DFT results

When Ba2Zn2B6O13 [P-1] is calculated with r²SCAN+rVV10, the total magnetic moment per atom is 0.00 μB per atom.
We ran DFT (PBEsol) on tetragonal V₂Mn [I4/mmm, #139] and found that its electronic DOS in a window of about ±0.2 eV centered on the Fermi energy is 0.472 states/eV per atom, its Fermi-surface average of vF is 5.283 10⁵ m/s, its GH is 108.5 GPa, its Hill-averaged Young's modulus is 283.1 GPa, its C11 is 445.4 GPa and its C12 is 142.6 GPa.
When cubic ZrIrPdAl [F4̄3m, #216] is calculated with r2SCAN meta-GGA, the number of 3p electrons per aluminum atom in filled states is 2.3 and the occupied Al 3p band centre relative to EF is -3.84 eV.
We ran MS2 on monoclinic tetrahydroxydiboron [P2₁/c, #14] and found that its volume per atom is 9.6 Å³ per atom. When it is measured, the volume is 8.98 Å³/atom (273 K, diffraction).
When Sn5Si3 [Cm] is calculated with r2SCAN meta-GGA, the Γ-point frequency of the computational cell's topmost phonon branch is 347.7 cm-1.
We ran r²SCAN+rVV10 shifted to the HSE06 gap on monoclinic Mg(ClO₄)₂·2H₂O [C2/m, #12] and found that its direct absorption onset at α = 1 μm⁻¹ is 8.64 eV, its computed offset of the absorption onset above the band gap is 0.81 eV, its direct absorption onset at α = 10 μm⁻¹ is 9.31 eV, its absorption coefficient at 589 nm from direct transitions is 0.00 per μm and its limiting efficiency of a 0.5-micrometre-thick solar cell based on the direct absorption spectrum is 0.0 %.
We ran r2SCAN meta-GGA on triclinic K₂Ru(OH)₆ [P1̄, #2] and found that its DOS effective mass md* of the conduction band is 8.5 m0, its conduction band effective density of states Nc at 300 K is 6.2e+20 cm⁻³, its separation between the lowest conduction band and the next one of the same spin is 0.17 eV, its effective hole mass is 10 m0, its effective hole mass for density of states calculations is 12 m0 and its effective density of states in the valence band at 300 K is 1e+21 cm⁻³.
We ran r2SCAN meta-GGA on orthorhombic PtGeS [Pca2₁, #29] (300 K) and found that its lattice thermal conductivity (kL) is 22 W/mK, its lattice thermal conductivity κ_pure of isotopically pure material is 23 W/mK, its lattice thermal conductivity of a polycrystal with 100 nm grains is 9.7 W/mK, its phonon thermal diffusivity Dph is 10 mm²/s, its constant-volume volumetric heat capacity ρc_v is 2.18 MJ/(m³ K) and its mode-heat-capacity-weighted average anharmonic linewidth as a percentage of frequency is 0.29.
We ran r2SCAN meta-GGA on tetragonal Zn₂GeSe₄ [I4̄2m, #121] (300 K) and found that its phonon frequency at which cumulative κ_lat reaches 50% of the total is 39 cm-1 and its phonon frequency at which cumulative κ_lat reaches 90% of the total is 70 cm-1.
When orthorhombic SrMgIn₂ [Pnma, #62] is calculated with r2SCAN meta-GGA, the main component Vzz of the EFG tensor at Sr is 2.25 ×10²¹ V/m², the EFG asymmetry parameter η at the Sr site is 0.40, the Sr NQCC (absolute value) is 16.6 MHz, the highest ν_NQR(Sr) is 2.72 MHz, the main component Vzz of the EFG tensor at Mg is 0.63 ×10²¹ V/m² and the EFG asymmetry parameter η at the Mg site is 0.36.
When trigonal Mg₂Al₂Po₅ [P3̄m1, #164] is calculated with r²SCAN+rVV10, the formation energy is -0.45 eV per atom.
When orthorhombic RbZnMoF₆ [Imma, #74] is calculated with r²SCAN+U, the number of 2p electrons per fluorine atom in filled states is 5.7 and the occupied F 2p band center relative to the valence band maximum is -4.50 eV.